Measured properties

## Sr6GaN5 (P63/mcm, Z = 2, 173 K, diffraction)
Measured results
cell volume: 500.4 Å³

## Rb2SeCl6 (K2PtCl6 type, Fm-3m, 36 atoms per cell)
Measured results
cell volume: 994 Å³

## Sr2IrO4 (I41/acd, Z = 8, polycrystal, 298 K, XRD Rietveld refinement)
Measured results
cell volume: 779.2 Å³

## ZrAs (α, TiAs type, P63/mmc, 8 atoms per cell, 298 K)
Measured results
cell volume: 161.2 Å³

## BaH7C3S3N3O3 (P21/c, Z = 4, 173 K, diffraction)
Measured results
cell volume: 997.2 Å³

## KNb4O6 (P4/mmm, Z = 1, X-ray diffraction)
Measured results
cell volume: 141.4 Å³

## KCl (NaCl structure, Fm-3m, Z = 4)
Measured results
cell volume: 247.4 Å³

## PrB2Ir3 (P6/mmm, 6 atoms per cell, diffraction)
Measured results
cell volume: 81.6 Å³

## CuInSe2 (chalcopyrite, I-42d, Z = 4, 300 K, X-ray diffraction)
Measured results
cell volume: 388.5 Å³

## NH10CdC3PO7 (Cc, Z = 4, 153 K, diffraction)
Measured results
cell volume: 812.2 Å³

## Li2EuGeS4 (tetragonal, I-42m, 16 atoms per cell, 173 K)
Measured results
cell volume: 329.6 Å³

## MoSi2 (MoSi2 type, I4/mmm, Z = 2)
Measured results
cell volume: 80.59 Å³

## LaY2Ni9 (3R, PuNi3 type, R-3m, hexagonal axes, Z = 3, XRD refinement)
Measured results
cell volume: 534.3 Å³

## LaNiSi (I41md, 12 atoms per cell, powder XRD)
Measured results
cell volume: 245.5 Å³

## Ti2SnC (211 MAX phase, hexagonal, P63/mmc, Z = 2, powder, 300 K, synchrotron XRD)
Measured results
cell volume: 118.7 Å³

## SnTe (NaCl type, Fm-3m, Z = 4)
Measured results
cell volume: 251.7 Å³

## Na2B5H5O11 (Pna21, 92 atoms per cell, diffraction)
Measured results
cell volume: 875 Å³

## Dy4RuMg (F-43m, 96 atoms per cell, powder X-ray diffraction)
Measured results
cell volume: 2556 Å³

## TiCr2 (MgZn2 type, P63/mmc, Z = 4)
Measured results
cell volume: 167.4 Å³

## TiNiSn (F-43m, Z = 4, powder XRD)
Measured results
cell volume: 209.5 Å³

## Ba2PdO3 (Immm, 12 atoms per cell, powder X-ray diffraction)
Measured results
cell volume: 208.7 Å³

## C5H8O6N4 (P-1, 46 atoms per cell, 150 K, diffraction)
Measured results
cell volume: 440.4 Å³

## KIO4 (I41/a, 24 atoms per cell, single crystal, 150 K, single-crystal X-ray diffraction)
Measured results
cell volume: 406 Å³

## AlP (F-43m, 8 atoms per cell, 300 K)
Measured results
cell volume: 163.4 Å³